Calculated properties

[r²SCAN+U] NaBa2Fe3O7 [P-421m, no. 113]: stabilization energy of the most stable spin configuration found, collinear or not, relative to the trial's own configuration = 11.6 meV per magnetic atom, energy gain of noncollinear order at fixed geometry = 12.7 meV per magnetic atom, angle between the nearest non-collinear spins = 135 °, E(lowest collinear) − E(noncollinear) = 10.6 meV per magnetic atom, noncoplanar stabilization energy relative to the most stable coplanar or collinear spin configuration = 0.0 meV per magnetic atom, energy gain of the most stable spin configuration, collinear or otherwise, over ferromagnetic alignment = 157 meV per magnetic atom
[r²SCAN] Pd4SnSe8 [F-43m]: CIE 1976 lightness = 74, a* value = -7, CIELAB yellow-blue coordinate b* = 7, CIELAB chroma C* = 10
[r²SCAN+U] Ga2Mo4O9 [P-3, no. 147]: net spin moment = 0.00 μ_B/atom
[PET-OMAD-S+D3(BJ) (machine-learned potential)] C4H11NO2Te [Pmn21, no. 31], at 1.5 GPa: min. optical phonon freq. at Γ (imag. as negative) = 37.58 1/cm
[HSE06] InAlVCl6 [P-31c, no. 163]: calculated bandgap = 3.73 eV
[r²SCAN] Ti2NiRu [P4/mmm, no. 123]: average Bader charge of Ti = 1.38 e, average Bader charge of Ni = -1.23 e, average Bader charge of Ru = -1.52 e
[r²SCAN] Ca2AuSi [P21/m, no. 11]: reflectivity at 450 nm = 38 %, reflectivity at 550 nm = 53 %, reflectivity at 633 nm = 57 %, reflectivity at 650 nm = 57 %
[r²SCAN] CdSO4(112) [Cmcm, no. 63], terminated by O over O and O, from the bulk band edges: surface electron affinity χ = 4.39 eV
[r²SCAN+SOC] ScNbIr2Sb2 [Pmn21, no. 31], n-type carriers (remark: The undoped crystal's own electrons and holes change the coefficient by 10 μV/K or more up to 10¹⁸ per cm³ at 600 K and up to 10¹⁹ at 900 K, and the second set's often at heavier doping and lower temperature too. Those values hang on the gap, and on giving electrons and holes the same relaxation time. HSE06 gives these bands a gap of 0.94 eV): maximum PF/τ at 300 K = 6.7 ×10¹⁰ W/(m K² s), maximum PF/τ at 600 K = 18 ×10¹⁰ W/(m K² s), maximum PF/τ at 900 K = 29 ×10¹⁰ W/(m K² s)
[HSE06] MgCd3SeTe3 [P3m1, no. 156], -3.6% biaxial strain in the (0001) plane: length of lattice vector a = 4.385 angstrom, lattice constant c = 15.29 angstrom, crystal density = 5.367 g/cm3, mean NN distance = 2.725 angstrom, minimum first-shell coordination distance d_min of Mg = 2.739 angstrom, distance from magnesium to the furthest atom in its first coordination sphere = 2.786 angstrom
[r²SCAN] GaAl3B2N6 [P3m1, no. 156], at 2.5 GPa: calculated minimum direct band gap = 4.136 eV
[r²SCAN+D3(BJ)] SbO2At [Cmcm, no. 63], -1% biaxial strain in the (001) plane (remark: doubtful): average DOS within approximately ±0.2 eV of the Fermi level = 0.282 states/eV per atom
[r²SCAN] ScV2 [I4/mmm, no. 139]: nearest-neighbour spacing d(V–V) = 2.55 angstrom, closest Sc–V contact distance = 2.96 angstrom
[r²SCAN, with independent particles] TaIr3B4 [P63/m, no. 176]: extinction coefficient k of the film at 193 nm = 2.09, film refractive index at 193 nm = 2.27, absorber thickness for OD = 3 at λ = 193 nm = 50 nm
[vdW-DF-cx] Heusler Ni2TiGa [Fm-3m, no. 225]: formation enthalpy = -0.57 eV/atom [expt.: formation enthalpy -170 kJ/mol, or -0.4405 eV/atom (298 K, direct reaction calorimetry)]
[r²SCAN+rVV10] Fm-3m Th(111) deposited on P21/c Ba2TiO4(010) (remark: this method failed a lab check: work of separation): work of interfacial separation = 0.84 J m⁻²